Simulation summary

With DFT (r2SCAN), we obtain for La2CoNiO6 (R-3) (+1.2% shear strain between [11-20] and [1-100]) a largest local spin magnetic moment μ_spin of 1.470 Bohr magnetons, a strain energy per atom of 0.361 meV per atom and a shear component of the stress tensor of 0.852 GPa.

With r²SCAN+rVV10, we obtain for a nanosheet of NiTa2F12 (P-1) (1 layer thick) a largest local spin magnetic moment μ_spin of 1.774 Bohr magnetons.

With HISS, we obtain for Mn6SSe2Te3 (Pm) (remark: not the ground state) a largest local spin magnetic moment μ_spin of 4.674 Bohr magnetons.

Calculations on V2TiMoO8 (Immm) with hybrid DFT (HSE06) yield a largest local spin magnetic moment μ_spin of 1.248 Bohr magnetons.

Calculations on MnTiCl6 (R-3) with PBE0 yield a largest local spin magnetic moment μ_spin of 4.500 Bohr magnetons and a median optical transition energy of 7.782 eV.

With DFT (PBEsol), we obtain for Cs2CaMn2Te4 (C2/m) (+2.4% biaxial strain parallel to (010), zero out-of-plane strain) a largest local spin magnetic moment μ_spin of 3.972 Bohr magnetons, a strain energy per atom of 5.737 meV per atom and an average in-plane stress (σxx + σyy)/2 (tensile > 0) of 1.083 GPa.

Experimentally, NiTa2O6 (P42/mnm) has an ordered moment of 1.93 μB (for Ni, at 2 K, by neutron diffraction, on a powder). With DFT-LDA, we obtain for nickel tantalate (P42/mnm) a largest local spin magnetic moment μ_spin of 1.521 Bohr magnetons.

Calculations on La4Ni3PtO10 (P-1) with hybrid DFT (HSE06) yield a largest local spin magnetic moment μ_spin of 1.717 Bohr magnetons.

In experiments on CuCrO2 (R-3m), the ordered moment is 2.8 μB (for Cr, give or take 0.2, the largest moment of an elliptical helix, at 5 K, by neutron diffraction, on a single crystal). With optPBE-vdW, we obtain for CuCrO2 (Cmcm) (-1.5% uniaxial strain along [100]) a largest local spin magnetic moment μ_spin of 2.724 Bohr magnetons, a strain energy per atom of 1.739 meV per atom and a uniaxial stress (+ tensile, − compressive) of -3.068 GPa.

With DFT (r2SCAN), we obtain for Sr2CuF6 (Cmce) (uniaxial [100] strain of +1%) a largest local spin magnetic moment μ_spin of 0.750 Bohr magnetons, a strain energy per atom of 0.389 meV per atom and a uniaxial stress (+ tensile, − compressive) of 1.012 GPa.

Calculations on MgVO2 (C2/m) (uniaxial [100] strain of +2%) with PBEsol+U yield a largest local spin magnetic moment μ_spin of 2.627 Bohr magnetons.

With DFT-LDA, we obtain for Zn2CrS4 (I-42m) a largest local spin magnetic moment μ_spin of 1.831 Bohr magnetons.

With r²SCAN+rVV10, we obtain for BaSr2Mn2Si4O14 (C2) a largest local spin magnetic moment μ_spin of 3.423 Bohr magnetons.

With hybrid DFT (HSE06), we obtain for a neutral zinc vacancy in CoPd6Zn (P4/mmm) (32-atom host supercell) a largest local spin magnetic moment μ_spin of 2.615 Bohr magnetons.

With r²SCAN+rVV10, we obtain for AgMnInTe3 (P1) (+1.5% equibiaxial strain in (100)) a largest local spin magnetic moment μ_spin of 4.476 Bohr magnetons.

Calculations on a sheet of MnCoTe2 (P-4m2) (1 layer) with DFT-LDA (remark: doubtful: the cells may be in different spin or electronic states, so their differences needn't come from the stated change) yield a largest local spin magnetic moment μ_spin of 2.570 Bohr magnetons.

With M05-2X, we obtain for mercury-site gallium in MgHgZn2Te4 (I-4) (on 1 of 4 sublattice sites) a largest local spin magnetic moment μ_spin of 0.241 Bohr magnetons.

With vdW-DF-C09, we obtain for MoInO4 (010) (Cmmm) (thickness t = 13.6 Å) a largest local spin magnetic moment μ_spin of 0.839 Bohr magnetons.

Calculations on K2MnCl4Br2 (I4/mmm) with r²SCAN+rVV10 yield a largest local spin magnetic moment μ_spin of 3.050 Bohr magnetons.

Calculations on C14H12CoN2O10 (P-1) (under an applied pressure of 8 GPa) with rVV10 yield a largest local spin magnetic moment μ_spin of 0.119 Bohr magnetons.

Calculations on EuY2O4I (P4/mmm) (fixed EuSb2O4I cell) with DFT (r2SCAN) yield a largest local spin magnetic moment μ_spin of 6.053 Bohr magnetons.

Calculations on a sheet of MnPt3O8 (R-3m) (1 layer) with optB88-vdW (remark: not the ground state) yield a largest local spin magnetic moment μ_spin of 2.724 Bohr magnetons.

With MVS, we obtain for copper-site gold in Mg5CuO6 (C2/m) (on 1 of 4 sublattice sites) a largest local spin magnetic moment μ_spin of 0.663 Bohr magnetons.